With r2SCAN+U, we obtain for MnCrSbF6 [C2/c] an electrons per atom (filled shells, Sb 5p) of 1.6, a band centre from the valence band top (filled shells, Sb 5p) of -3.10 eV, an electrons per atom (filled shells, F 2p) of 5.7 and a band centre from the valence band top (filled shells, F 2p) of -5.90 eV.

With r2SCAN+rVV10, we obtain for the strontium tin selenide SrSn2Se4 [Cmcm] an interband ε2 (0.5 eV) of 22, an interband ε2 (0.75 eV) of 14, an interband ε2 (1 eV) of 7.7, an interband ε2 (1.25 eV) of 3.5, an interband ε2 (1.5 eV) of 2.9 and an interband ε2 (2 eV) of 5.4.

Calculations on Sr3Co2WO9 [C2/m] with r2SCAN+U yield an effective density of valence states at 300 K of 1e+20 per cm³, a distance to the next valence band of its spin of 0.11 eV and a distance to the valence top of the other spin of 0.32 eV.

Calculations on LaYSbP [R3m] with r2SCAN yield an elastic constant C33 of 114.5 GPa, an elastic constant C44 of 56.45 GPa, a Poisson's ratio (Hill average) of 0.247, a longitudinal speed of sound in a polycrystal of 4.776 km/s, a transverse speed of sound in a polycrystal of 2.769 km/s and an elastic Debye temperature of 298.7 K.

With HSE06, on the structure from r2SCAN+U, we obtain for CaLaFeSbO6 [P21] an electronic permittivity of 4.02.

Calculations on the strontium oxide Sr9O7 [P-3m1] (spin-orbit: if heavy) with r2SCAN yield a phonon-limited resistivity at 300 K along the best direction of 42.91 μΩ cm, a ratio of the highest to the lowest resistivity by direction of 342.30, a phonon-limited resistivity at 77 K by Ziman's formula in r2SCAN, with any correction for spin-orbit coupling of 9.61 μΩ cm, a rise of the phonon-limited resistivity with temperature at 300 K in r2SCAN, with any correction for spin-orbit coupling of 0.375 % per K, a Drude lifetime of the electrons at 300 K in r2SCAN, with any correction for spin-orbit coupling of 31.0 fs and a plasma energy in r2SCAN, with any correction for spin-orbit coupling of 1.57 eV.

Calculations on GaOF [Pmn21] with r2SCAN yield a shear modulus of 45 GPa and a Young's modulus of 123 GPa.

Calculations on the copper gallium chloride CuGaCl4 [P-42c] with r2SCAN yield a largest Pockels coefficient of 3.43 pm/V, a largest n3r of 19.7 pm/V and a largest n3r over the permittivity along the field of 4.33 pm/V.

Calculations on Mg2Zn3S2Te3 [R3m] with HSE06 yield a calculated smallest direct gap of 1.610 eV.

Calculations on the Y-Ni-Al compound Y4Ni3Al [Pmm2] with r2SCAN yield a ratio of the second-greatest to the greatest of the three principal plasma energies of 0.82, a share of sunlight that a flat surface absorbs of 39 %, a transmittance of daylight through a film 10 nm thick of 28 %, a plasmonic quality −ε1/ε2 at 633 nm of 0.36, a reflectance at 633 nm of 59 % and a contrast of the reflectance between polarisations at 633 nm of 2 points.

Calculations on rhombohedral Bi2Te2Se(0001) with a cubic ZnS(110) overlayer with r2SCAN+rVV10 yield a work of separation of 0.255 J/m², a shortest distance across of 3.30 Å and an interface dipole of 0.297 eV.

With r2SCAN, we obtain for Sc6Ge2PS3 [C2/m] a plasma frequency of 3.30 eV, a rms Fermi velocity of 6.14 ×10⁵ m/s, a resistivity times mean free path of 29.0 ×10⁻¹⁶ Ω m², a lowest plasma frequency of 3.05 eV, a highest plasma frequency of 3.42 eV and a resistivity times mean free path along best axis of 26.2 ×10⁻¹⁶ Ω m².

With r2SCAN, we obtain for Ba3La2Ti2Nb2O15 [P-3m1] (remark: has imaginary modes) a most imaginary phonon frequency of -126 cm-1, a highest phonon frequency of 830 cm-1 and a highest longitudinal phonon frequency at gamma of 830 cm-1.

With r2SCAN+U and HSE06, we obtain for the calcium iron fluoride CaFeF5 [P21/c] a highest polar longitudinal frequency of 662 cm-1.

With r2SCAN+rVV10, we obtain for CuAu-ordered GaAlAs2 a density of 4.52 g/cm³, an energy above competing phases of 4 meV/atom and a cohesive energy of 3.74 eV/atom.

Calculations on UCuPO [P4/nmm] with r2SCAN yield a magnetic moment of 0.50 μB/atom.

Experimentally, unstrained CuAs2O4 (P42/mbc) has a volume of 14.69 Å³/atom (diffraction). With r2SCAN+D3(BJ), we obtain for CuAs2O4 [P42/mbc] (-1.5% (110) biaxial strain) a volume of 14.1 Å³/atom.

Calculations on the francium potassium molybdenum chloride Fr2KMoCl6 [Fm-3m] with r2SCAN+U+rVV10 yield a mean field temperature of 2.8 K, a Curie Weiss temperature of -8.5 K, a magnon bandwidth of 0.98 meV and a fastest magnon speed of 0.80 km/s.

In experiments on KMgBi (P4/nmm) at ambient pressure, the thermal conductivity is 3.4 W/(m K) (single crystal, in the basal plane, 300 K, steady-state heater and sink) and the thermal conductivity is 0.929 W/(m K) (single crystal, along c, 300 K, steady-state heater and sink). With PET-MAD-S 1.6 (machine-learned potential), we obtain for the K-Mg-Bi compound KMgBi [P4/nmm] (at a pressure of 4 GPa) a lowest optical phonon at the zone centre (negative if imaginary) of 62.49 cm⁻¹, a mean lattice thermal conductivity at 300 K of 6.528 W/(m K), a lattice thermal conductivity across the c axis at 300 K of 8.140 W/(m K), a lattice thermal conductivity along the c axis at 300 K of 3.304 W/(m K) and a mean lattice thermal conductivity at 300 K with a single isotope of each element of 6.654 W/(m K).

With r2SCAN, we obtain for a (02-21)-oriented surface of barium calcium palladium oxide Ba3CaPdO6 [R-3c] (top layer O, then O and Ba, from the bulk band edges) a surface electron affinity of 2.14 eV.

Calculations on the potassium silver hydride K3AgH4 [Imm2] with HSE06 yield a calculated least direct gap of 3.07 eV and a calculated band gap with spin-orbit coupling of 3.03 eV.

With r2SCAN+rVV10, we obtain for glassy La0.55Si0.45O1.725 (remark: a learned potential made the glass) a harmonic heat capacity (100 K) of 0.193 J/(g K), a harmonic heat capacity (150 K) of 0.275 J/(g K), a harmonic heat capacity (200 K) of 0.336 J/(g K), a harmonic heat capacity (250 K) of 0.382 J/(g K), a harmonic heat capacity (300 K) of 0.418 J/(g K) and a harmonic heat capacity (400 K) of 0.469 J/(g K).

Calculations on the tetragonal PbClF(001)/tetragonal ThOSe(001) heterojunction with r2SCAN+rVV10 with HSE06 band edges yield a valence offset (film less substrate) of -2.20 eV and a conduction offset (film less substrate) of 0.780 eV.

When ZnF2 (P42/mnm) is measured, the highest zone-centre phonon is 522 cm⁻¹ (rutile, single crystal, B2g mode). Calculations on rutile ZnF2 [P42/mnm] with rev-vdW-DF2 (remark: without LO-TO splitting) yield a highest zone-center phonon of 497 cm-1.

Calculations on the Au-Pd-Co-In compound AuPdCo6In4 [P3m1] with vdW-DF2 yield a calculated band gap of 0.00 eV.

Calculations on the magnesium mercury beryllium telluride MgHg2BeTe4 [P-4m2] with r2SCAN yield a formation energy of -0.43 eV/atom.

Calculations on the rubidium potassium nickel fluoride Rb2KNi2F7 [I4/mmm] (evaluated at temperature T = 300 K) with r2SCAN+U yield a lattice thermal conductivity of 2.6 W/(m K), an isotopically pure lattice thermal conductivity of 2.6 W/(m K), a lattice thermal conductivity in 100 nm grains of 2.0 W/(m K), a lattice thermal diffusivity of 1.0 mm²/s, an isochoric heat capacity of 2.50 MJ/(m³ K) and a heat capacity weighted anharmonic linewidth percent of frequency of 3.8.

With HSE06, we obtain for the mercury rhenium chloride HgReCl6 [C2] a calculated band gap of 2.56 eV.

With r2SCAN, we obtain for a (110)-oriented surface of thiospinel CuV2S4 (top layer CuVS2, then S and, on the other side, top layer S, then V) a mean surface energy of 0.67 J/m² and a mean tensile surface stress averaged over directions of 0.8 N/m.

With r2SCAN, we obtain for the silver scandium chromium oxide AgScCr2O8 [I-4m2] (remark: signs depend on the cell's orientation) a piezoelectric stress coefficient (e15) of 0.37 C/m² and a piezoelectric stress coefficient (e31) of -0.47 C/m².

Calculations on Cs2NbI2Br4 [I4/mmm] with HSE06 yield a calculated least direct gap of 1.20 eV.

Calculations on the rubidium osmium oxide Rb4OsO4 [C2/m] with HSE06 yield a sizes of the largest moments within atomic spheres (Os) of 0.85 μB and a sizes of the largest moments within atomic spheres (O) of 0.14 μB.